DFT results

L12 ScAl3 in Pm-3m, (110) surface, ending in half a plane of Al over ScAl
functional: r2SCAN meta-GGA
scalar surface stress ½ Tr f (positive if tensile): 0.8 N/m

CsDy(C2O4)(SO4)·H2O in P21/c
functional: r²SCAN+rVV10
heat of formation: -1.94 eV atom⁻¹

BaGa4O7 in C2/c, electrons
functional: HSE06+SOC
Seebeck coefficient S at T = 900 K and doping concentration 1e+18 cm⁻³: -513 μV/K
Seebeck coefficient S at T = 900 K and doping concentration 1e+19 cm⁻³: -317 μV/K
Seebeck coefficient S at T = 900 K and doping concentration 1e+20 cm⁻³: -139 μV/K

Tl12O5Se in C2/m
functional: r²SCAN+rVV10
mean Bader effective charge QB of Tl: 0.56 e
mean Bader effective charge QB of O: -1.18 e
mean Bader effective charge QB of Se: -0.83 e

KCuHF6 in P1
functional: r2SCAN meta-GGA
absolute value of the nuclear quadrupole coupling constant of copper: 19.8 MHz
position of the highest-frequency peak in the copper NQR spectrum: 9.91 MHz
EFG Vzz (H): 1.07 ×10²¹ V/m²
ηQ(H): 0.22
absolute value of the nuclear quadrupole coupling constant of hydrogen: 0.074 MHz
position of the highest-frequency peak in the hydrogen NQR spectrum: 0.060 MHz

AgRbH2I4 in I222
functional: DFT (PBEsol)
bulk modulus B0: 11 GPa

Al9Co2 in P21/c
functional: r2SCAN meta-GGA
orbital-resolved DOS at EF for Co 3d (eV⁻¹ per Co atom): 0.33
orbital-resolved DOS at EF for Al 3p (eV⁻¹ per Al atom): 0.15

SrN6 in Fddd
functional: HSE06 with spin-orbit coupling
Eg,dir − Eg (HSE06+SOC): 0.08 eV
Eg(HSE06) − Eg(HSE06+SOC): 0.00 eV

ZnCr4GeC2 in P-6m2
functional: r2SCAN meta-GGA
color coordinate L*: 75
redness (a*): 3
b* coordinate in CIELAB colour space: 2
C* value in CIELAB color space: 4

amorphous aluminum-nitrogen (50 at.% Al and 50 at.% N), Ti in an interstitial position, averaged over sites
functional: HSE06 hybrid DFT
remark: this method failed its lab check in oxides; a learned potential made the glass
effective U for charge state +2: 0.77 eV
effective U for charge state +1: 0.53 eV

ZnAu in P2/m
functional: r2SCAN meta-GGA
occupation n_5d per Au atom: 9.8
EF-referenced center of mass of the occupied Au 5d partial DOS: -5.15 eV
occupation n_3d per Zn atom: 10
EF-referenced center of mass of the occupied Zn 3d partial DOS: -7.94 eV

SrCoS2O8 in C2/m
functional: PBEsol+DMFT
long-time d-shell moment in the paramagnet (maximum over sites): 2.883 μB
highest instantaneous on-site magnetic moment of the d electrons: 2.904 μB

CdBeS2 in P-4m2
functional: r2SCAN meta-GGA
298 K rms displacement ⟨u_c²⟩^(1/2) of cadmium atoms: 0.098 Å
Cd RMS displacement ⊥ c at 298 K: 0.113 Å
298 K rms displacement ⟨u_c²⟩^(1/2) of beryllium atoms: 0.100 Å
Be RMS displacement ⊥ c at 298 K: 0.104 Å
298 K rms displacement ⟨u_c²⟩^(1/2) of sulfur atoms: 0.089 Å
S RMS displacement ⊥ c at 298 K: 0.092 Å

AlAgTe2 in Cm
functional: r2SCAN meta-GGA
electronic density of states near the Fermi level (within about 0.4 eV): 0.132 states/eV per atom
energy relative to the ordered I-42d structure: 127.0 meV atom⁻¹

Ca4FeO5 in C2/m
functional: r²SCAN+U
V/N: 13.0 Å³/atom

Nb4Ta2Si5 in Ibam
functional: r2SCAN meta-GGA
g(EF): 0.46 per eV per atom

amorphous Si68H20N12 at 2.154 g/cm³
functional: r²SCAN+rVV10
remark: a learned potential made the glass
harmonic specific heat at 500 K: 0.967 J g⁻¹ K⁻¹
harmonic specific heat at 600 K: 1.01 J g⁻¹ K⁻¹

LaKO2 in R-3m
functional: DFT-LDA
V/N: 17.5 Å³/atom
lab value: volume 18.49 Å³/atom (diffraction)

ZrHfO4 in Pc, Mg incorporated on the Hf sublattice neighboring W incorporated on the Hf sublattice, chemically ordered alloy
functional: HSE06 hybrid DFT
(+/0) defect level above the top of the valence band: 0.83 eV
(+/0) defect level below the bottom of the conduction band: 4.76 eV
(0/−) defect level above the top of the valence band: 3.44 eV
(0/−) defect level below the bottom of the conduction band: 2.14 eV
(−/2−) defect level above the top of the valence band: 3.86 eV
(−/2−) defect level below the bottom of the conduction band: 1.72 eV

ZrMn3B2 in P6/mmm
functional: r2SCAN meta-GGA
EFG Vzz (Zr): -1.33 ×10²¹ V/m²
ηQ(Zr): 0.00
absolute value of the nuclear quadrupole coupling constant of zirconium: 5.68 MHz
position of the highest-frequency peak in the zirconium NQR spectrum: 1.70 MHz
EFG Vzz (Mn): -7.38 ×10²¹ V/m²
ηQ(Mn): 0.42

amorphous Hf55Sc45 oxide
functional: r²SCAN+rVV10
remark: a learned potential made the glass
harmonic specific heat at 500 K: 0.421 J g⁻¹ K⁻¹
harmonic specific heat at 600 K: 0.435 J g⁻¹ K⁻¹

amorphous SiCNH (atomic ratio Si:C:N:H = 67:6:7:20, density 2.205 g/cm³)
functional: r²SCAN+rVV10
remark: a learned potential made the glass; the alloy has partly unmixed
harmonic specific heat at 100 K: 0.305 J g⁻¹ K⁻¹
harmonic specific heat at 150 K: 0.481 J g⁻¹ K⁻¹
harmonic specific heat at 200 K: 0.618 J g⁻¹ K⁻¹
harmonic specific heat at 250 K: 0.720 J g⁻¹ K⁻¹
harmonic specific heat at room temperature: 0.796 J g⁻¹ K⁻¹
harmonic specific heat at 400 K: 0.899 J g⁻¹ K⁻¹

IrTiBa2O6 in Fm-3m
functional: r2SCAN meta-GGA
interband imaginary permittivity ε″ at 0.5 eV: 1.0
interband imaginary permittivity ε″ at 0.75 eV: 0.22
interband imaginary permittivity ε″ at 1 eV: 0.07
interband imaginary permittivity ε″ at 1.25 eV: 0.02
interband imaginary permittivity ε″ at 1.5 eV: 0.01
interband imaginary permittivity ε″ at 2 eV: 0.18

amorphous Al87La13 oxide
functional: r²SCAN+rVV10
remark: a learned potential made the glass
dielectric constant (electronic part): 2.98
total static dielectric constant: 10.9